Ti<sub>3</sub>S<sub>2</sub>Se<sub>4</sub> (P-3m1, No. 164) | optB88-vdW | V/N 21.1 Å^3/atom
TaCo<sub>4</sub>Al<sub>5</sub> (P4/mmm, No. 123) | r²SCAN+rVV10 | V/N 12.2 Å^3/atom
MgSc2O4 (Imma) | HSE06 | V/N 11.7 Å^3/atom
Hf<sub>2</sub>ZrNbS<sub>8</sub> (P3m1, No. 156) | r²SCAN+D3(BJ) | V/N 21.6 Å^3/atom
ordered Cd<sub>0.5</sub>Hg<sub>0.5</sub>Te (P4/mmm, No. 123), 1 + 1 superlattice | LDA | V/N 26.1 Å^3/atom
CdHg2SSe2 (Imm2) | Stillinger-Weber (force field) | V/N 27.0 Å^3/atom
Gd<sub>2</sub>RuOsP<sub>2</sub>O<sub>2</sub> (P-4m2, No. 115) | r2SCAN | V/N 16.0 Å^3/atom
CaGdTiTaO<sub>7</sub> (Imma, No. 74) | r2SCAN | V/N 12.4 Å^3/atom
LiPd<sub>2</sub>Sn (Fm-3m, No. 225) | r2SCAN | V/N 15.6 Å^3/atom; vs expt.: volume 15.36 Å³/atom (diffraction)
Cr2W5 (C2/m) | PBEsol | V/N 14.5 Å^3/atom
Hf<sub>2</sub>CSn (R-3m, No. 166) | r2SCAN | V/N 17.5 Å^3/atom
HgN<sub>2</sub> (C2/m, No. 12), at 2 GPa | PET-OMAD-S+D3(BJ) (machine-learned potential) | V/N 17.0 Å^3/atom
Cu3Sn (Pm-3m) | r2SCAN | V/N 14.0 Å^3/atom; vs expt.: Cu3Sn (Cmcm): volume 14.29 Å³/atom (293 K, diffraction)
2H delafossite copper(I) chromite | r²SCAN+U+rVV10 | V/N 10.8 Å^3/atom; vs expt.: volume 10.92 Å³/atom (diffraction)
demicheleite-(Br) (BiSBr) (Pnma) | BEEF-vdW | V/N 31.2 Å^3/atom; vs expt.: volume 26.00 Å³/atom (diffraction)
Sc<sub>2</sub>PtSb (Amm2, No. 38) | r2SCAN | V/N 21.2 Å^3/atom
Zn<sub>4</sub>InP<sub>5</sub> (P2<sub>1</sub>/m, No. 11) | r²SCAN+rVV10 | V/N 19.6 Å^3/atom
ordered Mg<sub>0.5</sub>Zn<sub>0.5</sub>Se<sub>0.5</sub>Te<sub>0.5</sub> (R3m, No. 160), +1.6% biaxial strain in the (0001) plane | SevenNet-l3i5 (machine-learned potential) | V/N 29.0 Å^3/atom
AgSi<sub>3</sub>As<sub>5</sub> (P2<sub>1</sub>/c, No. 14) | r²SCAN+rVV10 | V/N 22.4 Å^3/atom
LiCaGe (Pnma, No. 62) | r2SCAN | V/N 21.5 Å^3/atom
LiICl<sub>2</sub> (R-3m, No. 166) | r2SCAN (remark: doubtful: it relaxed to a cell whose proportions differ from the given one's by over 8%) | V/N 34.4 Å^3/atom
NbFe4Au (F-43m) | r2SCAN | V/N 13.5 Å^3/atom
C<sub>20</sub>H<sub>18</sub> (C2, No. 5) | rVV10 | V/N 8.7 Å^3/atom; vs expt.: volume 9.16 Å³/atom (130 K, diffraction)
Ca3InGa (Cmcm) | MACE-MPA-0 (machine-learned potential) | V/N 30.0 Å^3/atom